Task: estimate the r²SCAN result for Sc₂NiRhIn₄ (Amm2).
Answer: hull distance 39 meV per atom, atomisation energy per atom 4.00 eV per atom, density of states at the Fermi level 0.54 per eV per atom, bare Sommerfeld coefficient 10.24 mJ/(mol K²) and mass per unit volume 7.53 g/cm^3

Task: estimate the r²SCAN result for MgNi₄Sn₅ (C2/m).
Answer: hull distance 94 meV per atom, atomisation energy per atom 3.78 eV per atom, density of states at the Fermi level 0.36 per eV per atom, bare Sommerfeld coefficient 8.5 mJ/(mol K²), mass per unit volume 7.94 g/cm^3 and formation energy E_f calculated with spin–orbit coupling (SOC) -0.111 eV per atom

Q: What does r²SCAN give for La₂Ni₄RhSi₃ (P4̄m2)?
A: The hull distance is 126 meV per atom, the atomisation energy per atom is 5.24 eV per atom, the density of states at the Fermi level is 0.81 per eV per atom, the bare Sommerfeld coefficient is 19.2 mJ/(mol K²) and the mass per unit volume is 7.16 g/cm^3.

Task: estimate the r2SCAN, quasi-harmonic to first order, at constant pressure, with the electrons' part, if any result for CoAlO3 (R3c).
Answer: C_P (r²SCAN, T = 300 K) 81.0 J/(mol K)

Q: What does PBEsol+DMFT give for Nb₁₀SnPb (C2/m) (uniaxial strain ∥ [100]: -0.75%)?
A: The γ_el is 28.84 mJ/(mol K²).

Q: What does r²SCAN give for PdAu₈Zn₂ (C2/m)?
A: The hull distance is 36 meV per atom, the atomisation energy per atom is 3.26 eV per atom, the density of states at the Fermi level is 0.30 per eV per atom, the bare Sommerfeld coefficient is 7.7 mJ/(mol K²), the mass per unit volume is 16.46 g/cm^3 and the formation energy E_f calculated with spin–orbit coupling (SOC) is -0.137 eV per atom.

Q: What does PBEsol+DMFT give for Co5Cu (P-6m2)?
A: The γ_el is 75.06 mJ/(mol K²).

Task: estimate the r²SCAN result for Sr₄GaBi (C2/c).
Answer: hull distance 51 meV per atom, atomisation energy per atom 2.66 eV per atom, density of states at the Fermi level 0.20 per eV per atom, bare Sommerfeld coefficient 2.88 mJ/(mol K²), mass per unit volume 4.32 g/cm^3 and formation energy E_f calculated with spin–orbit coupling (SOC) -0.596 eV per atom

Task: estimate the r²SCAN result for Ba₂Cu₃AgAs₄ (P4̄m2).
Answer: hull distance 31 meV per atom, atomisation energy per atom 3.60 eV per atom, density of states at the Fermi level 0.41 per eV per atom, bare Sommerfeld coefficient 9.6 mJ/(mol K²) and mass per unit volume 6.99 g/cm^3

Task: estimate the r²SCAN result for ZnZr4N3 (P63/mmc).
Answer: hull distance 62 meV per atom, atomisation energy per atom 6.33 eV per atom, density of states at the Fermi level 0.41 per eV per atom, bare Sommerfeld coefficient 7.68 mJ/(mol K²) and mass per unit volume 6.94 g/cm^3

Task: estimate the PBEsol+DMFT result for La₂RhNiB₂N₂ (P4̄m2).
Answer: γ_el 5.944 mJ/(mol K²)

Q: What does PBEsol+DMFT give for niobium phosphide (NbP) (Pnma)?
A: The γ_el is 1.852 mJ/(mol K²).
Experimentally, NbP (I41md) has a Sommerfeld coefficient of 0.15 mJ/(mol K²) (below 10 K, from the heat capacity, on a single crystal).

Q: What does GGA-PBEsol give for InAlPAs (P4̄m2)?
A: The lowest zone-centre optic mode frequency (negative when imaginary) is 53.50 cm^-1, the orientation-averaged linear thermal expansion coefficient α_L(300 K) is 4.144 ppm/°C, the Grüneisen constant γ at 300 K is 0.561, the C_p at 300 K is 89.68 J/(mol K) and the S(298.15 K) is 120.24 J/(mol K).

Task: estimate the PBEsol+DMFT result for Ti₄RhAg (P4/mmm).
Answer: γ_el 9.660 mJ/(mol K²)

Q: What does r2SCAN+rVV10 give for Ba₂Ca₂BiPO (I4mm)?
A: The vibrational contribution to the entropy at 50 K is 38.5 J/(mol K), the vibrational contribution to the entropy at 100 K is 101.5 J/(mol K), the vibrational contribution to the entropy at 200 K is 196.7 J/(mol K), the vibrational contribution to the entropy at 298 K is 260.4 J/(mol K), the vibrational contribution to the entropy at 600 K is 378.7 J/(mol K) and the vibrational contribution to the entropy at 1000 K is 466.9 J/(mol K).

Task: estimate the PBEsol+DMFT result for a nanosheet of Nb₇S₁₂ (C2/m) (number of layers: 2).
Answer: γ_el 55.82 mJ/(mol K²)

Task: estimate the r²SCAN result for Zr₄MnRh₃ (P4/mmm).
Answer: hull distance 64 meV per atom, atomisation energy per atom 5.91 eV per atom, density of states at the Fermi level 0.72 per eV per atom, bare Sommerfeld coefficient 13.52 mJ/(mol K²) and mass per unit volume 8.45 g/cm^3

Task: estimate the r2SCAN+rVV10 result for Sr₂LaIn₂Sb₄ (C2/m).
Answer: hull distance 106 meV per atom, atomisation energy per atom 3.59 eV per atom, density of states at the Fermi level 0.48 per eV per atom, bare Sommerfeld coefficient 10.17 mJ/(mol K²), mass per unit volume 5.83 g/cm^3 and formation energy E_f calculated with spin–orbit coupling (SOC) -0.856 eV per atom

Task: estimate the r2SCAN+rVV10 result for K3Pb2NpSe6 (C2/m).
Answer: hull distance 9 meV per atom, atomisation energy per atom 3.73 eV per atom, density of states at the Fermi level 0.31 per eV per atom, bare Sommerfeld coefficient 8.6 mJ/(mol K²), mass per unit volume 5.69 g/cm^3 and formation energy E_f calculated with spin–orbit coupling (SOC) -1.188 eV per atom

Task: estimate the r²SCAN result for Y₄Mg (I4/mmm).
Answer: hull distance 27 meV per atom, atomisation energy per atom 3.66 eV per atom, density of states at the Fermi level 0.86 per eV per atom, bare Sommerfeld coefficient 10.20 mJ/(mol K²) and mass per unit volume 4.05 g/cm^3

Task: estimate the PBEsol+DMFT result for Nb3Au (Pm-3n).
Answer: γ_el 20.688 mJ/(mol K²)
In the lab, Nb3Au (Pm-3n) shows a Sommerfeld coefficient of 22.84 mJ/(mol K²) (A15).

Task: estimate the r²SCAN result for LaCrOS2 (Pnma).
Answer: C_v(50 K) 19.0 J/(mol K), C_v(100 K) 54.0 J/(mol K), C_v(200 K) 93.5 J/(mol K), C_v(298 K) 108.5 J/(mol K), C_v(600 K) 120.0 J/(mol K) and C_v(1000 K) 123.0 J/(mol K)

Q: What does r²SCAN give for Y2MgIn2 (P4/mbm)?
A: The hull distance is 33 meV per atom, the atomisation energy per atom is 3.48 eV per atom, the density of states at the Fermi level is 0.63 per eV per atom, the bare Sommerfeld coefficient is 7.45 mJ/(mol K²) and the mass per unit volume is 5.33 g/cm^3.

Q: What does r2SCAN+rVV10 give for non-crystalline Al₁₉.₆Hf₁₄.₉Ta₁.₈O₆₃.₇ (remark: a learned potential made the glass)?
A: The lattice vibrational entropy at 300 K is 2.02 k_B per atom and the vibrational zero-point energy is 79.5 meV per atom.